First-principles data

We ran r²SCAN on CaRu$_{2}$O$_{6}$ (Pnma) and found that its C$_{v}$(50 K) is 15.3 J/(mol K), its C$_{v}$(100 K) is 59.4 J/(mol K), its C$_{v}$(200 K) is 132.3 J/(mol K), its C$_{v}$(298 K) is 171.0 J/(mol K), its C$_{v}$(600 K) is 207.9 J/(mol K) and its C$_{v}$(1000 K) is 217.8 J/(mol K).

When MgTiTeO6 (P-31c) is calculated with r²SCAN, the C$_{v}$(50 K) is 16.2 J/(mol K), the C$_{v}$(100 K) is 53.1 J/(mol K), the C$_{v}$(200 K) is 120.6 J/(mol K), the C$_{v}$(298 K) is 161.1 J/(mol K), the C$_{v}$(600 K) is 204.3 J/(mol K) and the C$_{v}$(1000 K) is 216.9 J/(mol K).

When hexagonal YGaO$_{3}$ (P6$_{3}$cm) is calculated with r²SCAN, the C$_{v}$(50 K) is 10.5 J/(mol K), the C$_{v}$(100 K) is 36.0 J/(mol K), the C$_{v}$(200 K) is 76.5 J/(mol K), the C$_{v}$(298 K) is 97.0 J/(mol K), the C$_{v}$(600 K) is 116.5 J/(mol K) and the C$_{v}$(1000 K) is 121.5 J/(mol K).

We ran r2SCAN+rVV10 on NiMnFeS$_{3}$ (P2$_{1}$/m) and found that its C$_{v}$(50 K) is 30.6 J/(mol K), its C$_{v}$(100 K) is 76.8 J/(mol K), its C$_{v}$(200 K) is 121.8 J/(mol K), its C$_{v}$(298 K) is 135.6 J/(mol K), its C$_{v}$(600 K) is 145.8 J/(mol K) and its C$_{v}$(1000 K) is 148.2 J/(mol K).

We ran r²SCAN on Li$_{2}$PtGa (F$\bar{4}$3m) and found that its C$_{v}$(50 K) is 24.4 J/(mol K), its C$_{v}$(100 K) is 48.0 J/(mol K), its C$_{v}$(200 K) is 76.0 J/(mol K), its C$_{v}$(298 K) is 87.2 J/(mol K), its C$_{v}$(600 K) is 96.4 J/(mol K) and its C$_{v}$(1000 K) is 98.4 J/(mol K).

When 4H-BaRuO3 (P63/mmc) is calculated with r²SCAN, the C$_{v}$(50 K) is 22.0 J/(mol K), the C$_{v}$(100 K) is 50.0 J/(mol K), the C$_{v}$(200 K) is 85.5 J/(mol K), the C$_{v}$(298 K) is 102.5 J/(mol K), the C$_{v}$(600 K) is 118.0 J/(mol K) and the C$_{v}$(1000 K) is 122.5 J/(mol K).

When inverse spinel NiGa$_{2}$O$_{4}$ (Imma) is calculated with r2SCAN+U, the C$_{v}$(50 K) is 11.2 J/(mol K), the C$_{v}$(100 K) is 43.4 J/(mol K), the C$_{v}$(200 K) is 99.4 J/(mol K), the C$_{v}$(298 K) is 130.2 J/(mol K), the C$_{v}$(600 K) is 161.0 J/(mol K) and the C$_{v}$(1000 K) is 169.4 J/(mol K).

When TaW$_{7}$ (P4/mmm) is calculated with r²SCAN, the C$_{v}$(50 K) is 45.6 J/(mol K), the C$_{v}$(100 K) is 127.2 J/(mol K), the C$_{v}$(200 K) is 176.8 J/(mol K), the C$_{v}$(298 K) is 188.8 J/(mol K), the C$_{v}$(600 K) is 196.8 J/(mol K) and the C$_{v}$(1000 K) is 198.4 J/(mol K).

When CuAu-ordered InAlAs2 (P-4m2) is calculated with r2SCAN+rVV10, the C$_{v}$(50 K) is 28.0 J/(mol K), the C$_{v}$(100 K) is 56.8 J/(mol K), the C$_{v}$(200 K) is 83.2 J/(mol K), the C$_{v}$(298 K) is 91.6 J/(mol K), the C$_{v}$(600 K) is 97.6 J/(mol K) and the C$_{v}$(1000 K) is 98.8 J/(mol K).

We ran r²SCAN on La$_{2}$Rh$_{2}$In (P4/mbm) and found that its C$_{v}$(50 K) is 80.0 J/(mol K), its C$_{v}$(100 K) is 110.0 J/(mol K), its C$_{v}$(200 K) is 121.0 J/(mol K), its C$_{v}$(298 K) is 123.0 J/(mol K), its C$_{v}$(600 K) is 124.5 J/(mol K) and its C$_{v}$(1000 K) is 124.5 J/(mol K).

When CuZn$_{2}$GaS$_{4}$ (I$\bar{4}$2m) is calculated with r²SCAN, the C$_{v}$(50 K) is 48.0 J/(mol K), the C$_{v}$(100 K) is 101.6 J/(mol K), the C$_{v}$(200 K) is 159.2 J/(mol K), the C$_{v}$(298 K) is 179.2 J/(mol K), the C$_{v}$(600 K) is 194.4 J/(mol K) and the C$_{v}$(1000 K) is 197.6 J/(mol K).

When Cu$_{2}$HgIn$_{2}$S$_{5}$ (Cm) is calculated with r²SCAN, the C$_{v}$(50 K) is 85 J/(mol K), the C$_{v}$(100 K) is 149 J/(mol K), the C$_{v}$(200 K) is 211 J/(mol K), the C$_{v}$(298 K) is 230 J/(mol K), the C$_{v}$(600 K) is 244 J/(mol K) and the C$_{v}$(1000 K) is 248 J/(mol K).

When BaCaMgSbAs (Cmc2$_{1}$) is calculated with r2SCAN+rVV10, the C$_{v}$(50 K) is 49.0 J/(mol K), the C$_{v}$(100 K) is 88.5 J/(mol K), the C$_{v}$(200 K) is 113.0 J/(mol K), the C$_{v}$(298 K) is 119.0 J/(mol K), the C$_{v}$(600 K) is 123.0 J/(mol K) and the C$_{v}$(1000 K) is 124.0 J/(mol K).

When Zn2Ge2AsP3 (C2) is calculated with r²SCAN, the C$_{v}$(50 K) is 42.4 J/(mol K), the C$_{v}$(100 K) is 96.8 J/(mol K), the C$_{v}$(200 K) is 156.0 J/(mol K), the C$_{v}$(298 K) is 177.6 J/(mol K), the C$_{v}$(600 K) is 193.6 J/(mol K) and the C$_{v}$(1000 K) is 197.6 J/(mol K).

When Ba$_{2}$InGaO$_{5}$ (Imma) is calculated with r²SCAN, the C$_{v}$(50 K) is 46.8 J/(mol K), the C$_{v}$(100 K) is 105.3 J/(mol K), the C$_{v}$(200 K) is 163.8 J/(mol K), the C$_{v}$(298 K) is 189.0 J/(mol K), the C$_{v}$(600 K) is 213.3 J/(mol K) and the C$_{v}$(1000 K) is 220.5 J/(mol K).

We ran r²SCAN on Sr$_{2}$Bi$_{2}$O$_{2}$S$_{3}$ (C2/m) and found that its C$_{v}$(50 K) is 72.9 J/(mol K), its C$_{v}$(100 K) is 135.9 J/(mol K), its C$_{v}$(200 K) is 186.3 J/(mol K), its C$_{v}$(298 K) is 204.3 J/(mol K), its C$_{v}$(600 K) is 218.7 J/(mol K) and its C$_{v}$(1000 K) is 222.3 J/(mol K).

When Cs$_{2}$LuF$_{5}$ (C2/m) is calculated with r²SCAN, the C$_{v}$(50 K) is 79.2 J/(mol K), the C$_{v}$(100 K) is 128.8 J/(mol K), the C$_{v}$(200 K) is 168.0 J/(mol K), the C$_{v}$(298 K) is 183.2 J/(mol K), the C$_{v}$(600 K) is 195.2 J/(mol K) and the C$_{v}$(1000 K) is 197.6 J/(mol K).

When AgInTeSe (R3m) is calculated with r2SCAN+rVV10, the C$_{v}$(50 K) is 50.8 J/(mol K), the C$_{v}$(100 K) is 79.6 J/(mol K), the C$_{v}$(200 K) is 94.0 J/(mol K), the C$_{v}$(298 K) is 97.2 J/(mol K), the C$_{v}$(600 K) is 99.2 J/(mol K) and the C$_{v}$(1000 K) is 99.6 J/(mol K).

When Sr4Se3S (R-3m) is calculated with r2SCAN+rVV10, the C$_{v}$(50 K) is 76.8 J/(mol K), the C$_{v}$(100 K) is 148.8 J/(mol K), the C$_{v}$(200 K) is 184.0 J/(mol K), the C$_{v}$(298 K) is 192.8 J/(mol K), the C$_{v}$(600 K) is 197.6 J/(mol K) and the C$_{v}$(1000 K) is 199.2 J/(mol K).

We ran r²SCAN on Sr$_{5}$Nb$_{4}$O$_{15}$ (P$\bar{3}$c1) and found that its C$_{v}$(50 K) is 91 J/(mol K), its C$_{v}$(100 K) is 228 J/(mol K), its C$_{v}$(200 K) is 396 J/(mol K), its C$_{v}$(298 K) is 478 J/(mol K), its C$_{v}$(600 K) is 559 J/(mol K) and its C$_{v}$(1000 K) is 583 J/(mol K). When it is measured, the heat capacity is 478.6 J/(mol K) (298 K, calorimetry).

When Li$_{3}$As (P6$_{3}$/mmc) is calculated with r²SCAN, the C$_{v}$(50 K) is 14.8 J/(mol K), the C$_{v}$(100 K) is 40.0 J/(mol K), the C$_{v}$(200 K) is 72.0 J/(mol K), the C$_{v}$(298 K) is 85.2 J/(mol K), the C$_{v}$(600 K) is 95.6 J/(mol K) and the C$_{v}$(1000 K) is 98.4 J/(mol K).

When Ruddlesden-Popper Cs$_{2}$CdCl$_{4}$ is calculated with r2SCAN+rVV10, the C$_{v}$(50 K) is 93.8 J/(mol K), the C$_{v}$(100 K) is 140.0 J/(mol K), the C$_{v}$(200 K) is 163.8 J/(mol K), the C$_{v}$(298 K) is 169.4 J/(mol K), the C$_{v}$(600 K) is 173.6 J/(mol K) and the C$_{v}$(1000 K) is 174.3 J/(mol K).

When SrPtTeO6 (P312) is calculated with r²SCAN, the C$_{v}$(50 K) is 28.8 J/(mol K), the C$_{v}$(100 K) is 68.4 J/(mol K), the C$_{v}$(200 K) is 127.8 J/(mol K), the C$_{v}$(298 K) is 165.6 J/(mol K), the C$_{v}$(600 K) is 206.1 J/(mol K) and the C$_{v}$(1000 K) is 217.8 J/(mol K).

We ran r²SCAN on Ca4GeS5 (I4) and found that its C$_{v}$(50 K) is 54 J/(mol K), its C$_{v}$(100 K) is 142 J/(mol K), its C$_{v}$(200 K) is 212 J/(mol K), its C$_{v}$(298 K) is 231 J/(mol K), its C$_{v}$(600 K) is 245 J/(mol K) and its C$_{v}$(1000 K) is 248 J/(mol K).